Computed values

Within HSE06, olivine-type Li2ZnBr4 is found to have a theoretical band-gap energy of 5.15 eV.

MgCdHg4Se2Te4 in No. 5 was studied in HSE06, where its theoretical band-gap energy equals 2.09 eV.

AlGaSSe2 in No. 8 (Cm order with 71% unlike pairs) was studied in GW (G₀W₀@r²SCAN), where its theoretical band-gap energy equals 3.36 eV.

Within HSE06, Ga3BNAs3 in No. 8 is found to have a theoretical band-gap energy of 0.00 eV.

V5Cr4Pd in No. 123 was studied in r2SCAN, where its theoretical band-gap energy equals 0.00 eV.

In the lab, RbAuCl4 (C2/c) shows an optical gap of 2.37 eV (layered ABX4 type, monoclinic, powder absorption spectroscopy). RbAuCl4 in C2/c (on the r2SCAN+rVV10 structure) was studied in mBJ, where its theoretical band-gap energy equals 2.60 eV.

Within DSH, La7GaO12 in P1 is found to have a theoretical band-gap energy of 6.44 eV.

ZrNbMn2 in No. 225 was studied in LDA, where its theoretical band-gap energy equals 0.00 eV.

Experiment gives SrS (Fm-3m) a band gap of 4.3 eV (rock salt, indirect). rocksalt SrS in No. 225 (on the r2SCAN+rVV10 structure) was studied in PBE0, where its theoretical band-gap energy equals 4.14 eV.

Within HSE06, La2ZrPt3Si4 in No. 115 is found to have a theoretical band-gap energy of 0.00 eV.

Within DD-RSH-CAM, HgAl2Se2 in No. 12 is found to have a theoretical band-gap energy of 1.74 eV.

AsP3S6 in No. 7 was studied in HSE06+D3, where its theoretical band-gap energy equals 2.93 eV.